DFT results

Within LDA, neutral copper at an interstitial site in monoclinic In5N2PAs2 (#8) (30-atom host supercell) is found to have a D(E) averaged from about 0.4 eV below to about 0.4 eV above EF of 0.131 states/eV per atom. As measured, Nb2O5 (B, C2/c) has a refractive index of 2.64 (at 632.8 nm). Within r2SCAN+rVV10 shifted to the HSE06 gap, monoclinic Nb2O5 (#11) is found to have a refractive index n (λ → ∞) of 2.21, an ε∞ of 4.88, a refractive index at 589 nm of 2.27, a long-wavelength birefringence of 0.199, a Δn at 589 nm of 0.209 and an Abbe value of 26. rhombohedral Lu2IBr5 (#160) (temperature: 300) was studied in Boltzmann equation in PET-MAD, on a structure that the potential relaxed and DFT didn't, where its coherence fraction κC/κL at 300 K (MLIP, BTE) equals 21.01 %, its relative contribution of four-phonon processes to the scattering of heat-carrying modes at 300 K, from the Boltzmann transport equation with a machine-learned potential equals 18.4 %, its cutoff MFP giving half of the total lattice thermal conductivity at 300 K by the BTE with a machine-learned force field equals 18.4 nm, its lattice thermal conductivity κa at 300 K (Boltzmann transport, ML potential) equals 0.30 W/(m K), its lattice thermal conductivity along the b axis at 300 K from the Boltzmann transport equation with a machine-learning potential equals 0.30 W/(m K) and its κL,c(300 K) from MLIP + phonon BTE equals 0.66 W/(m K). Within HISS+SOC, triclinic C26H26Br2N2Te3 (#2) is found to have an average electron effective mass of 1.68 m₀. CuZn2AlS4 (I-42m) was studied in r²SCAN, where its electron effective mass for density of states calculations equals 0.22 m₀, its conduction-band effective DOS at 300 K equals 2.6e+18 cm⁻³, its splitting between the lowest and second-lowest conduction bands equals 0.49 eV, its hole effective mass mh* equals 1.5 m₀, its hole density-of-states effective mass equals 1.5 m₀ and its VB effective density of states at 300 K equals 4.7e+19 cm⁻³. orthorhombic CaSbS3 (#62) was studied in r²SCAN, where its abs(CQ) for Sb equals 78.0 MHz and its max. NQR freq. (Sb) equals 23.4 MHz. Within LDA, rhombohedral Mo4Ti3 (#160) is found to have a D(E) averaged from about 0.2 eV below to about 0.2 eV above EF of 1.038 states/eV per atom. In the lab, MoSi2 (I4/mmm) shows a volume of 13.42 Å³/atom (diffraction). tetragonal MoSi2 (#123) was studied in r²SCAN, where its atomic volume equals 15.8 A^3/atom. monoclinic Nb2Ta4Si3C3 (#15) was studied in r²SCAN, where its EFG Vzz (Nb) equals -0.61 ×10²¹ V/m², its η of the EFG at Nb equals 0.12, its abs(CQ) for Nb equals 4.75 MHz and its max. NQR freq. (Nb) equals 0.791 MHz. Within r²SCAN, triclinic Ga2SrBaSe5 (#2) is found to have a density ρ of 4.59 g/cm^3, a signed distance to the hull of all other phases (positive above) of 62 meV/atom and a cohesive energy (E_coh) of 3.93 eV per atom. Zr3Fe3N (Fd-3m) was studied in r2SCAN with spin–orbit coupling, where its orbital magnetic moment of zirconium with spins along the a axis equals -0.010 μB. Within r2SCAN+DMFT at 600 K with J = 0.35 eV and a fixed double counting, paramagnetic, rhombohedral Al3CrC3 (#160) (j: 0.35, double counting: fixed, bands: r2scan, kelvin: 600) is found to have a PM-state E_gap (DMFT) of 0.0 eV, a maximum single-axis long-lived local moment of the paramagnetic phase from DMFT of 0.92 μB and a largest single-axis instantaneous local moment from dynamical mean-field theory of 1.90 μB. tetragonal AlInSb2 (#122) was studied in HSE06+D3, where its calculated lowest direct bandgap equals 1.60 eV, its density ρ equals 5.23 g/cm^3 and its signed distance to the hull of all other phases (positive above) equals -1 meV/atom. Within HSE, the complex formed by indium on the zinc site and hydrogen at an interstitial site in zinc-blende ZnSe (#216) is found to have a metastable (2+/+) level relative to the valence band maximum of 1.57 eV, a metastable (2+/+) level's depth below the conduction band minimum of 0.84 eV, a metastable (+/0) level relative to the valence band maximum of 0.54 eV and a metastable (+/0) level's depth below the conduction band minimum of 1.87 eV. Within LDA, Ag2ZnSnTe4 (I-4) (+1.5% biaxial strain in the (001) plane) (remark: without LO-TO splitting) is found to have a highest phonon wavenumber at q = 0 (without LO–TO splitting) of 182 cm-1. tetragonal ZnPt6Fe (#123) was studied in r²SCAN, where its N(EF) with SOC equals 0.75 per eV per atom and its cohesive energy including spin-orbit coupling equals 4.94 eV per atom. Within r²SCAN, AgInGeO4 (I-4) is found to have a G of 12.9 GPa, a Young's modulus E of 36.2 GPa, a ν of 0.40, a density ρ of 5.20 g/cm^3, a bulk modulus −V(∂P/∂V) of 56.8 GPa and an A^U of 1.2. Within r2SCAN+SOC, silver on the zinc site in rhombohedral ZnNiPd2Sc4 (#166) (on 1 of 4 sublattice sites) is found to have a D(E) averaged from about 0.4 eV below to about 0.4 eV above EF of 0.669 states/eV per atom. the tetragonal Ca4GeSe5(130) surface (#79) (outermost layer Ca4GeSe5, subsurface Ca4GeSe5) was studied in r2SCAN+rVV10, where its Δz of surface Se (positive away from the slab center) equals 0.02 Å, its Δz of surface Ca (positive away from the slab center) equals -0.08 Å and its Δz of surface Ge (positive away from the slab center) equals -0.20 Å. rhombohedral RuBa3NaO6 (#167) was studied in r2SCAN with spin–orbit coupling, where its MAE density equals -0.13 MJ/m³ and its magnetic anisotropy ΔE equals -0.14 meV per magnetic atom. Within r2SCAN+U, triclinic MnBO3 (#2) is found to have a me* (18° from [1−1−1]) of 1.6 m₀, a me* (15° from [01−1]) of 2.4 m₀ and a me* (21° from [110]) of 6.1 m₀. Within r²SCAN, Ba5Mg4Zn4 (I4/m) is found to have an EFG Vzz (Mg) of -0.52 ×10²¹ V/m², a η of the EFG at Mg of 0.77, an abs(CQ) for Mg of 2.53 MHz, a max. NQR freq. (Mg) of 0.694 MHz, an EFG Vzz (Zn) of 3.83 ×10²¹ V/m² and a η of the EFG at Zn of 0.27. rhombohedral AmRbCs2F6 (#166) was studied in r²SCAN, where its formation energy equals -3.34 eV per atom. Within PBEsol+DMFT, tetragonal Al3Rh2Mn (#123) is found to have a largest persistent d-electron local moment in the paramagnet of 2.410 μB and a largest instantaneous d-shell moment m_inst of 2.868 μB. monoclinic AuAgF4 (#15) was studied in r2SCAN+rVV10, where its energy above hull (E_hull) equals 42 meV/atom, its cohesive energy (E_coh) equals 3.01 eV per atom, its density ρ equals 7.79 g/cm^3 and its DFT+SOC formation energy equals -1.267 eV per atom. Within Eliashberg theory (on r2SCAN's linear response, with PBEsol's spin-orbit correction), tetragonal Pt4Mo (#87) is found to have a Sommerfeld constant from r2SCAN with any spin-orbit coupling correction included of 11.42 mJ/(mol K²), an anisotropic Eliashberg Tc (r2SCAN, with any spin-orbit correction) of 0.1 K, a dimensionless e-ph coupling constant of 0.36, an isotropic Migdal–Eliashberg critical temperature of 0.0 K, a λ × mean-squared phonon energy from r2SCAN (SOC correction included, if any) of 97 meV² and a r2SCAN logarithmically averaged phonon energy ħω_log, with the spin-orbit coupling correction if any of 14.8 meV. Fe2SeS2 (R-3m) was studied in r2SCAN+rVV10, where its atomic volume equals 18.5 A^3/atom. MgAgAu2 (I4/mmm) was studied in r²SCAN, where its unscreened plasma frequency equals 8.6 eV, its root-mean-square Fermi velocity equals 1.36 ×10⁶ m/s, its ħω_ln equals 9.5 meV, its coupling-weighted RMS phonon energy equals 13 meV, its EPC constant λ × second moment of the phonon energy ⟨ω²⟩ equals 48 meV² and its λ-weighted median phonon energy equals 8.5 meV. cubic RhCoMnGe (#216) was studied in r²SCAN, where its intraband plasma frequency equals 5.04 eV, its rms band velocity at the Fermi level equals 6.83 ×10⁵ m/s, its resistivity–mean free path product (ρλ) equals 13.6 ×10⁻¹⁶ Ω m² and its degree of spin polarization of the current equals 92 %. cubic Zn2PtMn (#225) was studied in r²SCAN, where its μ_0M_s equals 0.81 T and its electron spin polarisation at εF equals 2 %. Within HSE06 with spin–orbit coupling, valence-band holes in orthorhombic NaKS (#62) is found to have a maximum power factor divided by relaxation time at 300 K of 9.6 ×10¹⁰ W/(m K² s), a maximum power factor divided by relaxation time at 600 K of 19 ×10¹⁰ W/(m K² s) and a maximum power factor divided by relaxation time at 900 K of 24 ×10¹⁰ W/(m K² s). VNi9Al2 (P4/mmm) was studied in r²SCAN, where its imaginary part of the interband dielectric function at 0.5 eV equals 41, its imaginary part of the interband dielectric function at 0.75 eV equals 58, its imaginary part of the interband dielectric function at 1 eV equals 65, its imaginary part of the interband dielectric function at 1.25 eV equals 69, its imaginary part of the interband dielectric function at 1.5 eV equals 56 and its imaginary part of the interband dielectric function at 2 eV equals 33.